According to HSE06 hybrid DFT, KTlS₄ (P1) has a calculated E_gap of 1.2 eV.
At the r2SCAN meta-GGA level, h-magnesia (P6₃/mmc) (NM calculation) shows a calculated E_gap of 4.1 eV. Experimentally, MgO (Fm-3m) has a band gap of 7.8 eV.
According to DD-r2SCANH, Sc4C3 (I-43d) has a calculated E_gap of 0.8 eV.
At the HSE06 hybrid DFT level, AlGeAsO₆ (Pmn2₁) shows a calculated E_gap of 3.3 eV.
At the B1WC level, AgAuZnSiS₄ (I4̄) ((001) plane strained biaxially by +1%) shows a calculated E_gap of 1.8 eV.
At the r2SCAN meta-GGA level, Ti₆BTe₂ (P6̄2m) shows a calculated E_gap of 0.0 eV.
At the DFT-LDA level, the (100) face of PuCu₂Si₂ (I4/mmm) (5.9 Å slab) (remark: not the ground state) shows a calculated E_gap of 0.0 eV.
At the DSH level, CaHF (calcium hydride fluoride) (P4₂22) shows a calculated E_gap of 6.2 eV.
At the r2SCAN+D3(BJ)-ATM level, CaB₂S₄ (Cccm) shows a calculated E_gap of 2.5 eV.
At the DD-RSH-CAM level, C₁₈H₄Cl₄P₄S₄ (P1̄) (remark: doubtful: the cells may differ in a second way, such as a distortion that only some of them made, so their differences needn't come from the stated change) shows a calculated E_gap of 2.4 eV.
At the HSE06 hybrid DFT level, PdCr₂Se₄ (Fd3̄m) shows a calculated E_gap of 0.0 eV.
At the HSE06 hybrid DFT level, Sr₂InO₃Br (P4/nmm) shows a calculated E_gap of 3.6 eV.
According to r2SCAN0, chalcopyrite silver aluminium selenide (I4̄2d) (+1.6% [110] uniaxial strain) has a calculated E_gap of 3.3 eV. As measured, unstrained AgAlSe2 (I-42d) has a band gap of 2.55 eV.
At the DFT (PBEsol) level, rhombohedral perovskite LaCuO₃ ((0001) plane strained biaxially by +1%) shows a calculated E_gap of 0.0 eV.
At the DFT (PBEsol) level, the (101̄0) face of In₅Sn (R32) (4.9 Å slab) shows a calculated E_gap of 0.0 eV.
According to G₀W₀@HSE06, sillenite bismuth silicon oxide (r2SCAN-optimized structure) has a calculated E_gap of 4.2 eV. In the lab, it shows a band gap of 3.2 eV (single crystal).
At the HSE06 hybrid DFT level, Te2O2I7Br (P1) shows a calculated E_gap of 2.1 eV.
At the r2SCAN meta-GGA level, La2OSeF2 (R-3m) (at 16 GPa) shows a calculated E_gap of 3.4 eV.
At the HSE06 hybrid DFT level, Na₃DyBr₆ (R3) (remark: 4f levels left out) shows a calculated E_gap of 5.7 eV.
At the r2SCAN meta-GGA level, MnSbS₂ (P2/c) shows a calculated E_gap of 0.0 eV.
At the HISS level, PbCdS₂ (P3m1) (constrained to the PbCdSe₂ lattice) shows a calculated E_gap of 2.3 eV.
At the HSE06 hybrid DFT level, GeSe2 (Fdd2) (-1.2% biaxial strain in the (100) plane) shows a calculated E_gap of 2.5 eV. In the lab, unstrained GeSe2 (amorphous) shows an optical gap of 2.2 eV (optical absorption).
At the HSE06 hybrid DFT level, K3LiBe2H8 (P-3m1) shows a calculated E_gap of 5.7 eV.
According to r2SCAN meta-GGA, Cs₂KSbF₆ (Fm3̄m) has a calculated E_gap of 4.5 eV.